{"compound": "Nb3N2", "space_group": "R-3c, rhombohedral", "method": "DFT (r2SCAN)", "energy above hull [meV/atom]": 34, "cohesive energy [eV/atom]": 6.91, "states at Fermi level [per eV per atom]": 0.51, "unenhanced Sommerfeld coefficient [mJ/(mol K²)]": 5.95, "density [g/cm³]": 8.20}
{"compound": "Sc3Fe2Ge3", "space_group": "Cmcm", "method": "DFT (r2SCAN)", "energy above hull [meV/atom]": 53, "cohesive energy [eV/atom]": 4.75, "states at Fermi level [per eV per atom]": 0.42, "unenhanced Sommerfeld coefficient [mJ/(mol K²)]": 8.00, "density [g/cm³]": 5.65}
{"compound": "Ca3Cu4Sn7", "space_group": "C2/m, monoclinic", "method": "DFT (r2SCAN)", "energy above hull [meV/atom]": 57, "cohesive energy [eV/atom]": 3.49, "states at Fermi level [per eV per atom]": 0.28, "unenhanced Sommerfeld coefficient [mJ/(mol K²)]": 9.4, "density [g/cm³]": 6.39, "formation energy with spin-orbit coupling [eV/atom]": -0.301}
{"compound": "Ag6SnTe4", "space_group": "Fmm2, orthorhombic", "method": "r²SCAN+rVV10", "energy above hull [meV/atom]": 75, "cohesive energy [eV/atom]": 3.00, "states at Fermi level [per eV per atom]": 0.007, "unenhanced Sommerfeld coefficient [mJ/(mol K²)]": 0.18, "density [g/cm³]": 7.69, "formation energy with spin-orbit coupling [eV/atom]": -0.038}
{"compound": "Fe2NiAl4", "space_group": "I4/mmm, tetragonal", "method": "DFT (r2SCAN)", "energy above hull [meV/atom]": 77, "cohesive energy [eV/atom]": 4.36, "states at Fermi level [per eV per atom]": 0.26, "unenhanced Sommerfeld coefficient [mJ/(mol K²)]": 4.20, "density [g/cm³]": 4.88}
{"compound": "BaAuIn2Ge", "space_group": "I4mm, tetragonal", "method": "DFT (r2SCAN)", "energy above hull [meV/atom]": 0.0, "cohesive energy [eV/atom]": 3.43, "states at Fermi level [per eV per atom]": 0.28, "unenhanced Sommerfeld coefficient [mJ/(mol K²)]": 3.25, "density [g/cm³]": 8.14, "formation energy with spin-orbit coupling [eV/atom]": -0.612}
{"compound": "Ti4Sn2C", "space_group": "I4/mmm, tetragonal", "method": "DFT (r2SCAN)", "energy above hull [meV/atom]": 43, "cohesive energy [eV/atom]": 5.27, "states at Fermi level [per eV per atom]": 0.42, "unenhanced Sommerfeld coefficient [mJ/(mol K²)]": 6.86, "density [g/cm³]": 6.02, "formation energy with spin-orbit coupling [eV/atom]": -0.579}
{"compound": "Ca3Pd4P4", "space_group": "Immm", "method": "DFT (r2SCAN)", "energy above hull [meV/atom]": 29, "cohesive energy [eV/atom]": 4.32, "states at Fermi level [per eV per atom]": 0.46, "unenhanced Sommerfeld coefficient [mJ/(mol K²)]": 11.9, "density [g/cm³]": 5.53}
{"compound": "WCo8", "space_group": "I4/mmm, tetragonal", "method": "DFT (r2SCAN)", "energy above hull [meV/atom]": 148, "cohesive energy [eV/atom]": 4.94, "states at Fermi level [per eV per atom]": 0.99, "unenhanced Sommerfeld coefficient [mJ/(mol K²)]": 21.06, "density [g/cm³]": 10.71, "formation energy with spin-orbit coupling [eV/atom]": 0.150}
{"compound": "MgCu3", "space_group": "I4/mmm, tetragonal", "method": "DFT (r2SCAN)", "energy above hull [meV/atom]": 67, "cohesive energy [eV/atom]": 3.38, "states at Fermi level [per eV per atom]": 0.29, "unenhanced Sommerfeld coefficient [mJ/(mol K²)]": 2.72, "density [g/cm³]": 6.90}
{"compound": "SmRhZn", "space_group": "Pnma, orthorhombic", "method": "DFT (r2SCAN)", "energy above hull [meV/atom]": 0.0, "states at Fermi level [per eV per atom]": 0.46, "unenhanced Sommerfeld coefficient [mJ/(mol K²)]": 3.27, "density [g/cm³]": 9.14}
{"compound": "BaRhBiAs", "space_group": "P4/nmm, tetragonal", "method": "r²SCAN+rVV10", "energy above hull [meV/atom]": 87, "cohesive energy [eV/atom]": 4.22, "states at Fermi level [per eV per atom]": 0.62, "unenhanced Sommerfeld coefficient [mJ/(mol K²)]": 5.84, "density [g/cm³]": 7.94, "formation energy with spin-orbit coupling [eV/atom]": -0.805}
{"compound": "Mn2FePt9", "space_group": "P4/mmm", "method": "DFT (r2SCAN)", "energy above hull [meV/atom]": 0.0, "cohesive energy [eV/atom]": 5.64, "states at Fermi level [per eV per atom]": 0.67, "unenhanced Sommerfeld coefficient [mJ/(mol K²)]": 19.0, "density [g/cm³]": 17.89, "formation energy with spin-orbit coupling [eV/atom]": -0.429}
{"compound": "CaAu5In", "space_group": "I-4m2, tetragonal", "method": "DFT (r2SCAN)", "energy above hull [meV/atom]": 0.0, "cohesive energy [eV/atom]": 3.55, "states at Fermi level [per eV per atom]": 0.31, "unenhanced Sommerfeld coefficient [mJ/(mol K²)]": 5.04, "density [g/cm³]": 13.48, "formation energy with spin-orbit coupling [eV/atom]": -0.468}
{"compound": "Ca5P9", "space_group": "Fdd2", "method": "DFT (r2SCAN)", "energy above hull [meV/atom]": 99, "cohesive energy [eV/atom]": 3.84, "states at Fermi level [per eV per atom]": 0.31, "unenhanced Sommerfeld coefficient [mJ/(mol K²)]": 10.2, "density [g/cm³]": 2.61}
{"compound": "TiNb2B4", "space_group": "Immm, orthorhombic", "method": "DFT (r2SCAN)", "energy above hull [meV/atom]": 18, "cohesive energy [eV/atom]": 6.99, "states at Fermi level [per eV per atom]": 0.18, "unenhanced Sommerfeld coefficient [mJ/(mol K²)]": 3.01, "density [g/cm³]": 6.45}
{"compound": "L21 Fe2CrAl", "method": "DFT (r2SCAN)", "energy above hull [meV/atom]": 176, "cohesive energy [eV/atom]": 4.10, "states at Fermi level [per eV per atom]": 0.60, "unenhanced Sommerfeld coefficient [mJ/(mol K²)]": 5.64, "density [g/cm³]": 6.57}
{"compound": "CaRuO3", "space_group": "R-3c, rhombohedral", "method": "DFT (r2SCAN)", "energy above hull [meV/atom]": 30, "cohesive energy [eV/atom]": 5.43, "states at Fermi level [per eV per atom]": 0.33, "unenhanced Sommerfeld coefficient [mJ/(mol K²)]": 3.90, "density [g/cm³]": 5.50, "measured": "CaRuO3 (Pnma): Sommerfeld coefficient 73 mJ/(mol K²) (from the specific heat)"}
{"compound": "Sr2La2MgRu3O12", "space_group": "P1, triclinic", "method": "DFT (r2SCAN)", "energy above hull [meV/atom]": 4, "cohesive energy [eV/atom]": 5.77, "states at Fermi level [per eV per atom]": 0.06, "unenhanced Sommerfeld coefficient [mJ/(mol K²)]": 2.8, "density [g/cm³]": 6.59}
{"compound": "Ca2La4Sb3N2", "space_group": "I4/mmm", "method": "r²SCAN+rVV10", "energy above hull [meV/atom]": 93, "cohesive energy [eV/atom]": 4.96, "states at Fermi level [per eV per atom]": 0.28, "unenhanced Sommerfeld coefficient [mJ/(mol K²)]": 7.2, "density [g/cm³]": 5.48, "formation energy with spin-orbit coupling [eV/atom]": -1.391}
{"compound": "SrPtZnGa2", "space_group": "I-4m2, tetragonal", "method": "DFT (r2SCAN)", "energy above hull [meV/atom]": 70, "cohesive energy [eV/atom]": 3.55, "states at Fermi level [per eV per atom]": 0.46, "unenhanced Sommerfeld coefficient [mJ/(mol K²)]": 5.50, "density [g/cm³]": 8.09, "formation energy with spin-orbit coupling [eV/atom]": -0.617}
{"compound": "Sr2Pd6Sb3", "space_group": "P-62m", "method": "DFT (r2SCAN)", "energy above hull [meV/atom]": 58, "cohesive energy [eV/atom]": 3.96, "states at Fermi level [per eV per atom]": 0.23, "unenhanced Sommerfeld coefficient [mJ/(mol K²)]": 5.8, "density [g/cm³]": 8.07, "formation energy with spin-orbit coupling [eV/atom]": -0.693}
{"compound": "TiNi15Ge4", "space_group": "P4/mmm, tetragonal", "method": "DFT (r2SCAN)", "energy above hull [meV/atom]": 1, "cohesive energy [eV/atom]": 4.79, "states at Fermi level [per eV per atom]": 0.50, "unenhanced Sommerfeld coefficient [mJ/(mol K²)]": 23.6, "density [g/cm³]": 9.12}
{"compound": "FrIrCl6", "space_group": "R-3m, rhombohedral", "method": "r²SCAN+rVV10", "energy above hull [meV/atom]": 33, "states at Fermi level [per eV per atom]": 0.53, "unenhanced Sommerfeld coefficient [mJ/(mol K²)]": 10.08, "density [g/cm³]": 4.46, "formation energy with spin-orbit coupling [eV/atom]": -1.075}